Computed values

C₁₁H₁₆N₂O₅S [P1̄]; r2SCAN+rVV10; CBM effective mass: 5.30 mₑ
BiMoN₃ [Cmcm], (001) biaxial strain, ε = -2%; PBEsol; wavenumber of the lowest-lying optical phonon at the Brillouin zone centre (negative if imaginary): 57.11 cm-1
VSnO4 [I41md], spins up-up-down-down; HSE06; highest spin magnetic moment among all atomic sites: 0.993 μB
Zr₃Ag [Pm3̄n], substitutional Cu impurity at the Ag site (Cu(Ag)), 1 out of 8; HSE06; ΔE_sub: 0.20 eV
Zn₂SnO₄ (001) [spinel (100)] deposited on SrTiO₃ (100); r2SCAN+rVV10; work of separation W_sep: 1.41 J/m2; shortest interfacial contact distance: 1.89 angstrom; interface dipole potential: 0.106 eV
Fe₃Al₈ [Cmcm]; r2SCAN; maximum atomic magnetic moment μ_max: 1.30 μB; μ_0M_s: 0.00 T; abs(P(E_F)): 0.00 %
La₃Sn₄ [Cmcm]; r2SCAN; formation energy: -0.86 eV/atom
AlB2-type chromium diboride [P6/mmm]; optB88-vdW; formation energy: -0.32 eV/atom; vs expt.: formation enthalpy = -30 kcal/mol (298 K)
Sr3Sc2O6 [I4/mmm], +6.75% shear strain between [100] and [001]; EV93; CBM effective mass: 1.47 mₑ
Y₅Sn₃ on a GaN (0001) substrate; r2SCAN with HSE06 band edges (remark: this method failed its lab check); Schottky barrier Φ_n: 0.53 eV; Schottky barrier Φ_p: 2.62 eV
PtGeTe [Pca21]; r2SCAN; tellurium 5s occupation number per atom: 1.8; occupied Te 5s band center relative to the valence band maximum: -11.75 eV; tellurium 5p occupation number per atom: 4.1; occupied Te 5p band center relative to the valence band maximum: -3.55 eV
wurtzite indium(III) nitride [P6₃mc]; BLYP; polycrystalline shear modulus G: 54.3 GPa; Young's modulus of a randomly oriented polycrystal: 139 GPa; isotropic Poisson ratio ν: 0.284; stiffness matrix element C11: 187 GPa; stiffness matrix element C12: 77.3 GPa; stiffness matrix element C13: 60.8 GPa; vs expt.: C12 = 104 GPa (298 K); InN (P63mc): C11 = 225 GPa (film, grazing-incidence inelastic x-ray scattering), C13 = 108 GPa (film, grazing-incidence inelastic x-ray scattering)
Fr₂NbOF₅ [I4mm], uniaxially strained by -4.5% along [100]; PBEsol; wavenumber of the lowest-lying optical phonon at the Brillouin zone centre (negative if imaginary): 16.16 cm-1; ⟨ε_∞⟩: 2.372; n_∞ (orientational average): 1.540
Na3Pu2TaN6 [C2/m]; r2SCAN; ρ_calc: 8.34 g/cm3
V₂W₃Mo₂ [C2/m]; r2SCAN; abs(C_Q) for Mo: 0.915 MHz; highest ν_NQR(Mo): 0.243 MHz
Ba2VO3 [C2/m]; HSE06; highest spin magnetic moment among all atomic sites: 2.485 μB
In₁₂RuV₃O₂₈ [Cm]; r2SCAN; formation energy: -1.90 eV/atom
RbH₂PO₃Se [Cm]; r2SCAN; rubidium 4p occupation number per atom: 6.0; occupied Rb 4p band center relative to the valence band maximum: -9.51 eV; hydrogen 1s occupation number per atom: 0.4; occupied H 1s band center relative to the valence band maximum: -8.91 eV; phosphorus 3p occupation number per atom: 1.4; occupied P 3p band center relative to the valence band maximum: -6.06 eV
KNaSmTaO₅ [P4/nmm], substitutional Ti impurity at the Ta site (Ti(Ta)); r2SCAN with HSE06 band edges; ZPL energy for electron capture by the 0 charge state: 3.59 eV; lattice relaxation energy for electron capture by the 0 charge state: 1.70 eV; avg. phonon energy (e⁻ capture at q = 0): 52 meV; lower bound on the electron–phonon coupling strength (Huang–Rhys S) for electron capture at defect charge 0: 32.8; classical energy barrier to non-radiative electron capture by the defect in charge state 0: 0.53 eV; vertical emission energy for radiative electron capture by the 0 state: 1.89 eV
TaNbW2Mo8 [P-1], +1.2% biaxial strain in the (100) plane; MACE-MPA-0 (machine-learned potential); wavenumber of the lowest-lying optical phonon at the Brillouin zone centre (negative if imaginary): 114.6 cm-1
Ti₂PdBi [P3̄m1]; r2SCAN+rVV10; bismuth 6p occupation number per atom: 3.5; occupied Bi 6p band center relative to the Fermi level: -2.39 eV
cubic boron nitride, (331) slab; LDA (remark: may be polar); surface formation energy: 4.47 J/m2
L12 NbRu3 [Pm-3m]; HSE06 (remark: without LO-TO splitting); highest-frequency Γ mode without LO–TO splitting: 212 cm-1
HfSnSe4 [C2/m], 119Sn Mössbauer spectrum; r2SCAN+rVV10; isomer shift (IS) at the Sn site relative to CaSnO₃ or SnO₂: 1.42 mm/s; quadrupolar splitting for Sn: -0.50 mm/s; main component V_zz of the EFG tensor at Sn: 6.03 ×10²¹ V/m²; (V_xx − V_yy)/V_zz at the Sn site: 0.19